* Zr3O in R-3c, (11-23) surface: r²SCAN surface energy 1.8 J m⁻²
* ZnPtF6 in P-31c: r²SCAN main component V_zz of the EFG tensor at Zn -1.41 ×10²¹ V/m², EFG asymmetry (Zn) 0.00, absolute value of eQV_zz/h at the zinc nucleus 4.17 MHz, highest NQR transition frequency for Zn 1.25 MHz, main component V_zz of the EFG tensor at F 22.6 ×10²¹ V/m², EFG asymmetry (F) 0.21
* AlB2-type ZrB2 in P6/mmm: LDA aggregate shear modulus 250 GPa, Young's modulus (isotropic average) 568 GPa, isotropic transverse contraction ratio 0.138, elastic constant C11 605 GPa, elastic constant C12 62.0 GPa, elastic constant C13 139 GPa; vs lab value: shear modulus 221 GPa, Young's modulus 450 GPa (ceramic), Poisson's ratio 0.11 (polycrystal), C11 567.8 GPa (single crystal, 300 K), C12 56.9 GPa (single crystal, 300 K), C13 121 GPa (hexagonal)
* La-Ni-Ga compound La₂Ni₄Ga₅ in Fmmm: r²SCAN volume per atom 17 Å^3/atom
* RbSnPO₄ in P2₁/m: r2SCAN shifted to the HSE06 gap direct optical absorption onset E_onset at 1 μm⁻¹ 4.76 eV, computed offset of the absorption onset above the band gap 0.29 eV, direct optical absorption onset E_onset at 10 μm⁻¹ 4.77 eV, α at 589 nm (direct transitions only) 0.00 per μm, ideal PCE at 0.5 μm absorber thickness (direct transitions only) 0.0 %
* calcium magnesium platinum germanide (Ca₂MgPt₄Ge₃) in C222: vdW-DF3-opt1 (remark: doubtful: the cells may differ in a second way, such as a distortion that only some of them made, so their differences needn't come from the stated change) mean density of states in a window of roughly ±0.4 eV centred on E_F 0.508 states/eV per atom
* rhombohedral Ni₃S₂(011̄2) deposited on orthorhombic V₂MoO₈(010): r2SCAN+rVV10 d_min (film–substrate) 1.87 Å, interfacial dipole shift -1.71 eV
* lanthanum silver gold germanide (La₂AgAuGe₂) in P6̄m2: r²SCAN reflectance at 450 nm 43 %, reflectance at 550 nm 43 %, reflectance at 633 nm 47 %, reflectance at 650 nm 49 %
* Pd(001)–O-ended PtCoO₂(0001) interface: r2SCAN+rVV10 W_sep 2.44 J m⁻², min(W_sep, 2γ_metal) 2.44 J m⁻², angle of contact 81 degrees, interface distance d_int 2.00 Å
* RbBa2PaS5 in Immm: r2SCAN+rVV10 a-axis electron effective mass 2.0 m_e, effective electron mass in the c direction 9.4 m_e, effective electron mass in the b direction 14 m_e
* Sr-Mg-Pd compound SrMg₃Pd in Pm3̄m: r²SCAN NN Mg–Pd separation 2.55 Å, NN Sr–Mg separation 3.61 Å
* MgCu2-type ZrFe₂: RPBE enthalpy of formation -0.3 eV atom⁻¹; vs lab value: formation enthalpy -75 kJ/mol
* NdBi2O4Cl in P4/mmm: r²SCAN shear elastic modulus 34.7 GPa, E-modulus 89.9 GPa, ν 0.29, density ρ 7.85 g/cm^3, modulus of hydrostatic compression 66.2 GPa, universal anisotropy 2.6
* calcium niobium oxide (CaNb₄O₁₁) in P6₃22: r²SCAN (remark: signs depend on the cell's orientation) r41 (electronic contribution) 0.00 pm/V
* Sr-Pd-Pt-Bi compound Sr₂Pd₃PtBi₄ in P4̄m2: r2SCAN+rVV10 computed energy gap 0.0 eV
* L10 TiIr: LDA lowest zone-center optical phonon frequency (negative if imaginary) 194.5 1/cm